compound, symmetry, system, theory, result, measured
zinc blende CdTe, "F-43m, No. 216", "temperature: 300, bands: hse06, carriers: electrons, doping: 19", "AMSET (r²SCAN's bands fitted to HSE06's, with spin-orbit coupling)", "n-type Seebeck coefficient S (10¹⁹ cm⁻³, 300 K, AMSET) -74 uV/K; maximum n-type power factor at 300 K (AMSET) 6.4 μW/(cm K²); peak n-type ZT at 300 K with an assumed lattice thermal conductivity 0.16", -
CuAl2O4 spinel, -, -, PBE, formation energy per atom -2.23 eV/atom, "formation enthalpy -1824 kJ/mol (powder, DSC of the reaction with CO)"
Cr1 F3, "I4132, No. 214", -, r²SCAN+rVV10, atomic volume 17.9 Å³ per atom, -
ZrNiGe half-Heusler, -, -, PBEsol, frequency of the lowest Γ-point optical mode (negative values denote imaginary frequencies) 218.2 cm-1; optical birefringence (extraordinary minus ordinary) 0.000, -
NiAs-type IrSb, -, compare: mixture, RPBE, RPBE equilibrium volume 20.33 Å³ per atom; RPBE formation energy -0.156 eV/atom, -
Au1 Hg2 Ra4 Tl1, "P4/mmm, No. 123", -, PBE, atomic volume 39.8 Å³ per atom, -
Hf1 O4 Zr1, "Pm, No. 6", -, r2SCAN, static dielectric constant ε0 23.2, "Hf0.5Zr0.5O2 (alloy, Pca21): static permittivity 36 (10 nm film, 1 kHz, zero bias, oxygen-rich (10 s ozone dose), ferroelectric, small-signal capacitance)"
ZrNF, P21/c, -, r²SCAN+D4, formation energy per atom -2.89 eV/atom, -
WC-type ReC, -, -, r2SCAN, formation energy per atom 0.19 eV/atom, -
orthorhombic LaYO3, Pnma, -, r2SCAN, calculated min. direct gap 5.01 eV, -
Sr2As, I4/mmm, -, PBEsol, volumetric mass density 4.39 g/cm3; density of states at the Fermi level 0.32 per eV per atom, -
Ag1 Cl4 Cu1 Zn1, "Cmcm, No. 63", -, r2SCAN, volumetric mass density 3.98 g/cm3; signed distance to the hull of all other phases (positive above) 26 meV/atom; cohesive energy 2.82 eV/atom, -
S1 Se1 Sn2, "Pmn21, No. 31", -, r2SCAN, "DOS effective mass of electrons mde 0.40 m0; lightest principal electron mass 0.15 m0; heaviest principal electron mass 0.46 m0; energy of the next band above the CBM at the same k-point, relative to the CBM 0.80 eV; hole density-of-states effective mass 1.16 m0; hole effective mass in the lightest direction 0.16 m0", -
kotulskite (PdTe), -, biaxially strained by +1.5% in the (0001) plane, LDA, atomic volume 20.7 Å³ per atom, unstrained PdTe (P63/mmc): volume 21.17 Å³/atom (diffraction)
As1 B2 Sb1, "R3m, No. 160", "uniaxial strain ∥ [0001]: +3%, transverse dimensions constant", PBEsol, average nearest-neighbour interatomic distance 2.143 Å; minimum distance from Sb to its nearest neighbors 2.216 Å; first-shell Sb bond distance (max.) 2.329 Å, -
I3 P1, "R-3, No. 148", -, r²SCAN+rVV10, net spin moment 0.00 μB per atom, -
Cs4 Na2 O1, "I4/mmm, No. 139", -, PBE, calculated min. direct gap 0.48 eV, -
tetragonal YC2, I4/mmm, +1.5% shear strain between [001] and [100], PBEsol, average nearest-neighbour interatomic distance 1.675 Å; minimum distance from Y to its nearest neighbors 2.425 Å; first-shell Y bond distance (max.) 2.653 Å, -
Br8 Ca1 Pb3, "R-3m, No. 166", -, HSE06, calculated min. direct gap 3.45 eV, -
In1 N2 Sc1, "P4/mmm, No. 123", "+5.4% shear, axes [001] and [110]", GW (G0W0 from PBE), calculated band gap 0.87 eV, -
Ba2Bi2O2Se3, C2/m, "+1.5% uniaxial strain along [010], other dimensions held", PBEsol, hole effective mass (harmonic mean over directions) 0.451 m0; energy relative to the unstrained structure 1.473 meV/atom; uniaxial stress (tension positive) 1.301 GPa, -
Cl3 F1 Li4, "Pm-3m, No. 221", -, LAK, atomic volume 14.8 Å³ per atom, -
Al3 B1 S6, "P1, No. 1", -, r2SCAN, calculated band gap 2.68 eV, -
K1 N4 O2 Re3, "Cm, No. 8", -, HSE06, calculated min. direct gap 2.31 eV, -
Ga1 Li1 S2, "Pna21, No. 33", -, r²SCAN+D4, volumetric mass density 2.96 g/cm3; signed distance to the hull of all other phases (positive above) -115 meV/atom, density 2.94 g/cm³ (calculated X-ray density)
In5AlN6, P3m1, -, PBEsol, a 3.464 Å; c lattice constant 16.91 Å, -
Al1 Ti1, -, "(110)-cut slab, ~8 Å slab cut parallel to {100} of the cubic parent structure, with Ga occupying the outermost Al sites", r2SCAN, density of states N(E) averaged over approximately EF ± 0.2 eV 0.645 states/eV per atom; spin polarization P close to the Fermi level -14.06 %; largest local magnetic moment (spin contribution) 0.818 μ_B, -
La2Te2S, P-3m1, -, PBEsol, formation energy per atom -1.56 eV/atom, -
NbRuAl2, I-4m2, -, PET-OMat-S (machine-learned potential), G_VRH 45.03 GPa; polycrystalline Young's modulus (Hill) 124.3 GPa; elastic stiffness coefficient c11 206.9 GPa; elastic stiffness coefficient c12 179.2 GPa; elastic stiffness coefficient c13 145.1 GPa; elastic stiffness coefficient c33 214.4 GPa, -
MoSeTe, P63mc, "sheet, 1 layer", LDA, cleavage energy Ecl 0.26 J/m², -
Ni1 O6 Sr2 Te1, "Fm-3m, No. 225", -, r²SCAN+U, atomic volume 12.4 Å³ per atom, Ni1 O6 Sr2 Te1 (C2/m): volume 12.34 Å³/atom (diffraction)
As1 K1 P2 Zn4, "R-3m, No. 166", -, "PBEsol, averaged at 300 K", direction-averaged hole mass 0.50 m0, -